First-principles data

- interface between amorphous NbYO4 and 4H-SiC: r²SCAN with hybrid band edges (remark: a learned potential made the glass; this method failed a lab check: barrier for electrons) electron barrier height -0.265 eV
- Ga2Sn2S5 in Pna21, No. 33: revPBE a-axis length 12.968 Å, b 6.553 Å, c lattice constant 11.220 Å [observed: a = 12.41, b = 6.22, c = 10.88 Å (diffraction, on the paper's own axes)]
- CrMnP2 in Pmn21, No. 31: DFT-PBEsol mean atomic volume 11.5 A^3/atom
- Zr3Ir2PdZnAl2 in Amm2, No. 38: DFT-r2SCAN 11 component of the elastic stiffness tensor in Voigt notation 177 GPa, 12 component of the elastic stiffness tensor in Voigt notation 148 GPa, 13 component of the elastic stiffness tensor in Voigt notation 145 GPa, 22 component of the elastic stiffness tensor in Voigt notation 243 GPa, 23 component of the elastic stiffness tensor in Voigt notation 112 GPa, 33 component of the elastic stiffness tensor in Voigt notation 249 GPa
- CdSbS2Br in C2/m: r²SCAN+SOC spin-orbit-induced spin splitting in the valence band 0.00 meV, valence-band linear Rashba/Dresselhaus spin-splitting coefficient 0.00 eV Å, spin-splitting energy ΔE (CB) 0.00 meV, conduction-band spin-splitting coefficient α 0.00 eV Å
- GaVO4 (gallium vanadate) in Pnc2, No. 30: DFT-r2SCAN (remark: signs depend on the cell's orientation) nonlinear optical coefficient d33 -23.9 pm/V, nonlinear optical coefficient d32 -18.1 pm/V, nonlinear optical coefficient d31 -11.7 pm/V
- Ga2AlN2As in P3m1, No. 156, at 6 GPa: DFT-PBEsol mean atomic volume 13.6 A^3/atom
- K5U2O4F9 in C2/c, No. 15: DFT-r2SCAN 44 component of the elastic stiffness tensor in Voigt notation 17.9 GPa, 55 component of the elastic stiffness tensor in Voigt notation 17.3 GPa, 66 component of the elastic stiffness tensor in Voigt notation 17.1 GPa, 15 component of the elastic stiffness tensor in Voigt notation 4.6 GPa, 25 component of the elastic stiffness tensor in Voigt notation 1.0 GPa, 35 component of the elastic stiffness tensor in Voigt notation -1.1 GPa
- AgAlSiTe4 in I-4, No. 82, +0.8% uniaxial strain along [001]: DFT-HSE06 mean atomic volume 31.1 A^3/atom
- BiRuTe in P21/c, No. 14: r²SCAN+SOC (remark: The undoped crystal's own electrons and holes change the coefficient by 10 μV/K or more up to 10¹⁹ per cm³ at 600 K and up to 10²⁰ at 900 K, and the second set's often at heavier doping and lower temperature too. Those values, of which some even have their sign reversed, hang on the gap, and on giving electrons and holes the same relaxation time. r2SCAN usually makes a gap too narrow. HSE06 gives these bands a gap of 0.76 eV) undoped electrical conductivity over relaxation time along the best-conducting direction at 300 K 0.0012 ×10¹⁸ per Ω m s, undoped electrical conductivity over relaxation time along the best-conducting direction at 600 K 0.16 ×10¹⁸ per Ω m s, undoped electrical conductivity over relaxation time along the best-conducting direction at 900 K 1.2 ×10¹⁸ per Ω m s, second-highest principal conductivity over scattering time at 300 K without doping 0.0010 ×10¹⁸ per Ω m s, second-highest principal conductivity over scattering time at 600 K without doping 0.16 ×10¹⁸ per Ω m s, second-highest principal conductivity over scattering time at 900 K without doping 1.1 ×10¹⁸ per Ω m s
- AuGeAs in C2, No. 5, holes: r²SCAN+SOC (remark: The undoped crystal's own electrons and holes change the coefficient by 10 μV/K or more up to 10¹⁹ per cm³ at 600 K and up to 10²⁰ at 900 K, and the second set's often at heavier doping and lower temperature too. Those values hang on the gap, and on giving electrons and holes the same relaxation time. r2SCAN usually makes a gap too narrow. HSE06 gives these bands a gap of 0.46 eV) Seebeck coefficient at 300 K and a carrier concentration of 1e+18 cm⁻³ 433 μV K⁻¹, Seebeck coefficient at 300 K and a carrier concentration of 1e+19 cm⁻³ 246 μV K⁻¹, Seebeck coefficient at 300 K and a carrier concentration of 1e+20 cm⁻³ 98 μV K⁻¹, Seebeck coefficient at 300 K and a carrier concentration of 1e+21 cm⁻³ 42 μV K⁻¹
- Ta2AgCl12 in P-1, No. 2: rVV10 lowest Γ-point phonon frequency excluding acoustic modes (imaginary reported as negative) 37.22 cm⁻¹
- ordered Sr0.5Ca0.5 in P4/mmm, No. 123: DFT-r2SCAN ⟨V_Bader⟩(Sr) 35.4 Å³, ⟨V_Bader⟩(Ca) 63.9 Å³
- PdGaSi in F-43m: DFT-r2SCAN ΔEf -0.32 eV atom⁻¹
- Cd2OS in I-42d, No. 122, holes: r²SCAN+SOC (remark: The undoped crystal's own electrons and holes change the coefficient by 10 μV/K or more up to 10¹⁸ per cm³ at 600 K and up to 10¹⁹ at 900 K, and the second set's often at heavier doping and lower temperature too. Those values, of which some even have their sign reversed, hang on the gap, and on giving electrons and holes the same relaxation time. r2SCAN usually makes a gap too narrow. HSE06 gives these bands a gap of 1.33 eV) maximum PF/τ at 300 K 13 ×10¹⁰ W/(m K² s), maximum PF/τ at 600 K 36 ×10¹⁰ W/(m K² s), maximum PF/τ at 900 K 55 ×10¹⁰ W/(m K² s)
- BiPd2O4 in P-1, No. 2: DFT-r2SCAN DOS(EF) 0.26 per eV per atom
- 1T-titanium disulfide: rVV10 mean atomic volume 19.5 A^3/atom [observed: volume = 19.14 Å³/atom (diffraction)]
- C7H5N4Tl in C2/c, No. 15: r²SCAN+rVV10 electric field gradient (EFG) Vzz at thallium nuclei 8.29 ×10²¹ V/m², EFG asymmetry parameter η at the Tl site 0.27
- In3AsS3 in Cm, No. 8, at 600 K: r²SCAN+rVV10 median heat-carrier MFP 9.5 nm, median phonon group velocity (heat-carrying modes) 1.6 km/s, median phonon lifetime (heat-carrying modes) 6.6 ps
- Li4CoMnO6 in C2, No. 5: r²SCAN+U ΔEf -1.94 eV atom⁻¹
- Hf2TiCrN4 in Pmm2, No. 25, +1.6% biaxial strain in the (100) plane: DFT-r2SCAN mean density of states in a window of roughly ±0.2 eV centred on EF 0.365 states/eV per atom, spin polarization P close to the Fermi level -4.61 %, largest local spin magnetic moment μ_spin 2.810 μ_B
- Ba2Mg6Ga3 in P-62m, No. 189: DFT-r2SCAN barium 5d density of states at the Fermi energy per eV per barium atom 0.83, gallium 4s density of states at the Fermi energy per eV per gallium atom 0.022, gallium 4p density of states at the Fermi energy per eV per gallium atom 1.23
- LaYInSn in Amm2, No. 38: DFT-r2SCAN electric field gradient (EFG) Vzz at indium nuclei -11.1 ×10²¹ V/m², EFG asymmetry parameter η at the In site 0.69, abs(CQ) for In 206 MHz, highest In NQR frequency 33.0 MHz, electric field gradient (EFG) Vzz at tin nuclei -8.24 ×10²¹ V/m², EFG asymmetry parameter η at the Sn site 0.74
- (0 0 1) infinite-layer CaCuO2 surface, top layer half a layer of Ca, then CuO2: DFT-r2SCAN (remark: The ionisation energy lies outside the usual range, so it may be wrong) electron work function 1.21 eV
- Zn2SiO4-III in Pnma, (011) surface, ending in O over Zn, O and ZnO, from the bulk band edges: DFT-HSE06 E_vac − E_VBM 8.39 eV
- Ga4Al3Sb7 in R3m, No. 160: rev-vdW-DF2 (remark: doubtful: it includes the strain energy of another functional's geometry) ΔEf -0.14 eV atom⁻¹
- Fe3CuAl4 in I4/mmm, No. 139: DFT-r2SCAN mean atomic volume 12.5 A^3/atom
- Rh4Sn3Sb in Pm, No. 6: DFT-r2SCAN CIE 1976 lightness 78, CIE 1976 a* coordinate 0.00, b* (CIELAB color) 7, CIE 1976 a,b chroma 7
- Ba7Ga4As9 in Pmmn, No. 59: DFT-HSE06 calculated VBM–CBM gap 0.00 eV
- PrZn3 in Pnma, No. 62: DFT-r2SCAN ΔEf -0.36 eV atom⁻¹
- Ga2AsSb(001)/Gd interface: DFT-r2SCAN specific interfacial energy -3.25 J/m2
- Ba3P2S8 (barium orthothiophosphate) in P-3m1, No. 164, (10-11) surface plane, top layer 2 S, then Ba, from the bulk band edges: r²SCAN+rVV10 E_vac − E_VBM 5.51 eV